DFT results

Q: What does HSE06+D3 give for monoclinic NaTiO(AsO<sub>4</sub>) [No. 14]?
A: The V/N is 12 Å^3/atom.

Task: estimate the r2SCAN with spin–orbit coupling result for electrons in CsK2PdF5 [P4/mbm] (remark: The electrons are so heavy that they may hop rather than move in bands, which the calculation assumes).
Answer: maximum PF/τ at 300 K 4.7 ×10¹⁰ W/(m K² s), maximum PF/τ at 600 K 2.8 ×10¹⁰ W/(m K² s) and maximum PF/τ at 900 K 2.0 ×10¹⁰ W/(m K² s)

Task: estimate the r²SCAN result for tetragonal Hf<sub>6</sub>CoCu [No. 139].
Answer: elastic shear modulus 63.7 GPa, Young's modulus 162 GPa, transverse contraction ratio 0.27, calculated density 12.9 g/cc, B 119 GPa and universal anisotropy index (5G_V/G<sub>R</sub> + K<sub>V</sub>/K<sub>R</sub> − 6) 0.23

Q: What does r²SCAN give for tetragonal LuCr<sub>2</sub>Si<sub>2</sub> [No. 139]?
A: The bulk modulus B<sub>0</sub> is 105 GPa.

Task: estimate the r²SCAN result for Na4WO5 [P-1].
Answer: elastic shear modulus 50 GPa and Young's modulus 122 GPa

Q: What does r2SCAN+rVV10 give for amorphous Sb35Ge13Se27Te25 (remark: a learned potential made the glass)?
A: The mass density (ρ) is 5.52 g/cc.

Q: What does r2SCAN with spin–orbit coupling give for orthorhombic Bi<sub>2</sub>SeS<sub>2</sub> [No. 71] (remark: The undoped crystal's own electrons and holes change the coefficient by 10 μV/K or more up to 10¹⁹ per cm³ at 600 K and up to 10²⁰ at 900 K, and the second set's often at heavier doping and lower temperature too. Those values, of which some even have their sign reversed, hang on the gap, and on giving electrons and holes the same relaxation time. r2SCAN usually makes a gap too narrow. HSE06 gives these bands a gap of 0.41 eV)?
A: The intrinsic c-axis conductivity per unit relaxation time (σ<sub>c</sub>/τ) at T = 300 K is 0.0018 ×10¹⁸ per Ω m s, the intrinsic c-axis conductivity per unit relaxation time (σ<sub>c</sub>/τ) at T = 600 K is 0.16 ×10¹⁸ per Ω m s and the intrinsic c-axis conductivity per unit relaxation time (σ<sub>c</sub>/τ) at T = 900 K is 0.98 ×10¹⁸ per Ω m s.

Q: What does r²SCAN give for neutral copper on the arsenic site (3-fold site) in trigonal Sr<sub>3</sub>Cu<sub>2</sub>Zn<sub>2</sub>As<sub>4</sub> [No. 164] (calculated in a cell of 33 atoms)?
A: The electronic DOS in a window of about ±0.4 eV centered on the Fermi energy is 0.189 states/eV per atom.

Q: What does r²SCAN give for Sc2Be6C4O [R-3m]?
A: The calculated density is 3.19 g/cc and the crystal binding energy relative to isolated atoms is 5.80 eV/atom.

Q: What does r²SCAN give for tetragonal TaCo<sub>3</sub> [No. 139]?
A: The closest Ta–Co contact distance is 2.53 Å and the nearest-neighbour Co–Co distance is 2.54 Å.

Q: What does r²SCAN give for cubic AcPd<sub>4</sub>Cd [No. 216]?
A: The ⟨V<sub>Bader</sub>⟩(Ac) is 22.2 Å3, the ⟨V<sub>Bader</sub>⟩(Pd) is 18.6 Å3 and the ⟨V<sub>Bader</sub>⟩(Cd) is 20.0 Å3.

Q: What does PBEsol ΔSCF, scaled to measurement give for orthorhombic Ca<sub>2</sub>SiS<sub>4</sub> [No. 62]?
A: The estimated lowest 4f→5d absorption energy of Ce³⁺ is 2.79 eV.